monoclinic cesium rubidium yttrium bromide (CsRb2YBr6) in P21/c
functional: HSE06
calculated minimum vertical gap between the valence and conduction bands: 5.75 eV
calculated fundamental gap including spin–orbit effects: 5.61 eV

orthorhombic dysprosium gallium sulfide (Dy3GaS6) in Cmc21
functional: HSE06
remark: 4f levels left out
calculated minimum vertical gap between the valence and conduction bands: 3.07 eV
expt.: band gap = 2.8 eV (powder, optical absorption edge)

Tl2Au2ThTe4 in C2/m
functional: HSE06
calculated minimum vertical gap between the valence and conduction bands: 0.93 eV
calculated fundamental gap including spin–orbit effects: 0.84 eV
calculated minimum direct band gap with spin-orbit coupling: 0.84 eV

rhombohedral CdAl4P4Se in R3m
functional: HSE06
calculated minimum vertical gap between the valence and conduction bands: 3.09 eV
calculated fundamental gap including spin–orbit effects: 2.15 eV
calculated minimum direct band gap with spin-orbit coupling: 2.98 eV